1. ZrO<sub>2</sub> (#137): HSE06 calculated direct band gap 5.772 eV; vs experiment: ZrO2 (tetragonal, P42/nmc): smallest direct gap 5.87 eV (film, nanostructure, 5 nm layers in Al2O3 nanolaminate, Al2O3 absorption subtracted, optical transmission and reflection)
2. Sr2FeWO6 (P-1): r2SCAN+U volume per atom 12.7 Å^3/atom; vs experiment: Sr2FeWO6 (P21/c): volume 12.57 Å³/atom (diffraction)
3. C10H8N4S (P3221): r2SCAN+rVV10 shifted to the HSE06 gap energy at which direct absorption first reaches 1 per micrometre 4.87 eV, calculated blueshift of the absorption onset from the bandgap 0.03 eV, energy at which direct absorption first reaches 10 per micrometre 5.04 eV, linear absorption coefficient (direct transitions, 589 nm) 0.00 per μm, ideal solar cell efficiency η (thickness L = 0.5 μm, direct absorption) 0.0 %
4. CsTmZnTe3 (Cmcm), (001) surface, ending in half a plane of CsZnTe over Te, from the bulk band edges: r2SCAN+rVV10 (remark: 4f levels left out) surface electron affinity 2.76 eV
5. Ca6(Te2O6)(TeO3)2Br4 (C2/m): r²SCAN energy above the ground-state hull 0.0 meV/atom, cohesive energy (E<sub>coh</sub>) 4.55 eV/atom, mass density 4.45 g cm⁻³, formation energy E<sub>f</sub> calculated with spin–orbit coupling (SOC) -2.198 eV/atom
6. a-Ge–Te–Se (21 at.% Ge, 51 at.% Te and 28 at.% Se): r2SCAN+rVV10 (remark: a learned potential made the glass) harmonic lattice specific heat C<sub>V</sub> at 500 K 0.240 J/g·K, harmonic lattice specific heat C<sub>V</sub> at 600 K 0.241 J/g·K
7. VFePd<sub>6</sub> (#123): r²SCAN density of electronic states at ε<sub>F</sub> 0.62 per eV per atom
8. cubic perovskite RbPbF<sub>3</sub> (#221), holes: r2SCAN+SOC maximum PF/τ at 300 K 2.3 ×10¹⁰ W/(m K² s), maximum PF/τ at 600 K 6.5 ×10¹⁰ W/(m K² s), maximum PF/τ at 900 K 12 ×10¹⁰ W/(m K² s)
9. YHf<sub>3</sub>N<sub>4</sub> (#194): r²SCAN calculated band gap E<sub>g</sub> 0.00 eV
10. SrAu<sub>2</sub>Al<sub>2</sub> (116) surface (#139): r²SCAN surface energy σ 1.02 J m-2
11. cementite-type Pd<sub>3</sub>Si, dilute substitutional B impurity at the Si site (BSi): r²SCAN solution enthalpy at the solid solubility limit 0.25 eV, volume change ΔV -6.2 Å³ per solute atom
12. Ti<sub>2</sub>CoNi<sub>9</sub> (#123): r²SCAN Ti-3d N(E<sub>F</sub>) per eV per Ti atom 0.27, Co-3d N(E<sub>F</sub>) per eV per Co atom 1.09, Ni-3d N(E<sub>F</sub>) per eV per Ni atom 0.77
13. LaTiAsO<sub>2</sub> (#63), holes: HSE06+SOC maximum PF/τ at 300 K 6.9 ×10¹⁰ W/(m K² s), maximum PF/τ at 600 K 15 ×10¹⁰ W/(m K² s), maximum PF/τ at 900 K 16 ×10¹⁰ W/(m K² s)
14. Pt<sub>2</sub>InSb (#187): r2SCAN+rVV10 mass density 12.92 g cm⁻³, decomposition energy ΔE<sub>d</sub> (compound minus competing phases) -2 meV/atom, cohesive energy (E<sub>coh</sub>) 4.98 eV/atom, DOS at the Fermi level 0.36 per eV per atom
15. SrGa<sub>2</sub>O<sub>4</sub> (#4), interstitial H atom (H<sub>i</sub>): r2SCAN with HSE06 band edges transition level (-/+) above E<sub>v</sub> 3.97 eV, transition level (-/+) below E<sub>c</sub> 0.84 eV
16. Sb (#229), at 4 GPa: HSEsol volume per atom 24.3 Å^3/atom; vs experiment: Sb (R-3m) at ambient pressure: volume 30.20 Å³/atom (diffraction)
17. Ca<sub>2</sub>RhAl<sub>3</sub> (#194): r²SCAN formation energy -0.61 eV/atom
18. Mn3B4 (Immm): vdW-DF3-opt2 spin magnetic moment of Mn 1.59 μ_B; vs experiment: ordered moment 0.44 μB (orthorhombic, for Mn, 4.2 K, Mn II site)
19. Li3Nd3W2O12 (Ia-3d): r²SCAN bulk-to-shear modulus ratio 1.82, longitudinal elastic wave velocity (v<sub>l</sub>) 5.82 km s⁻¹, shear sound velocity 3.27 km s⁻¹, mean sound speed 3.64 km s⁻¹, θ<sub>Debye</sub> 471 K, lower limit of lattice thermal conductivity 1.3 W/mK
20. ReCl3 (R-3m): LDA formation energy -0.91 eV/atom; vs experiment: formation enthalpy -264 kJ/mol (298 K)
21. AgScP<sub>2</sub>S<sub>6</sub> (#163), holes: HSE06+SOC absolute Seebeck coefficient S(T = 300 K) at doping level N = 1e+18 cm⁻³ 740 μV/K, absolute Seebeck coefficient S(T = 300 K) at doping level N = 1e+19 cm⁻³ 542 μV/K, absolute Seebeck coefficient S(T = 300 K) at doping level N = 1e+20 cm⁻³ 344 μV/K, absolute Seebeck coefficient S(T = 300 K) at doping level N = 1e+21 cm⁻³ 151 μV/K
22. Ba<sub>2</sub>Sb<sub>2</sub>O<sub>7</sub> (#74), at 300 K: r²SCAN a-axis lattice thermal conductivity 3.1 W/mK, κ<sub>L</sub>,b 3.3 W/mK, c-axis phonon thermal conductivity k<sub>ph</sub> 2.6 W/mK
23. Na<sub>5</sub>HgF<sub>8</sub> (#82): r²SCAN net magnetization 0.00 μB/atom
24. TlLaO<sub>2</sub> (#166): r2SCAN+rVV10 bulk modulus K 83 GPa
25. Lu2GaTe (R-3m): HSE06 (remark: doubtful: it includes the strain energy of another functional's geometry) formation energy -0.96 eV/atom
26. LaRhAs (I41md), -2.25% biaxial strain in the (001) plane: HSE06 (remark: without LO-TO splitting) highest optical phonon frequency at Γ 254 cm⁻¹
27. RhPd<sub>3</sub>Sn<sub>4</sub> (#6): r²SCAN shear modulus G 42.3 GPa, modulus of elasticity in tension 114 GPa, Poisson's ratio σ 0.34, mass density 9.72 g cm⁻³, K 118 GPa, A^U 2.7
28. CsBaUSe<sub>4</sub> (#63): r2SCAN+rVV10 Ba quadrupolar coupling magnitude 23.1 MHz, position of the highest-frequency peak in the barium NQR spectrum 11.6 MHz
29. Sr<sub>2</sub>CuGaO<sub>3</sub>S (#129): r²SCAN formation energy -2.21 eV/atom
30. LaRuGe (#129): PBEsol+DMFT largest screened d-shell local moment in the paramagnetic phase 0.057 μ_B, largest instantaneous d-electron local moment 1.482 μ_B, m*/m<sub>band</sub> 1.055
31. AuAg<sub>2</sub>In (#139): GGA-PBEsol softest optical mode frequency at q = 0 (negative if unstable) 73.70 cm⁻¹, basal-plane resistivity due to electron-phonon scattering at 300 K 5.412 μΩ cm, phonon-induced electrical resistivity in the c direction at 300 K 7.455 μΩ cm, λ<sub>ep</sub> 0.340, electronic mean free path at T = 300 K 16.92 nm
32. Li<sub>3</sub>MnV(PO<sub>4</sub>)<sub>3</sub> (#2): r2SCAN+U maximum spin moment within an atomic sphere 4.24 μ_B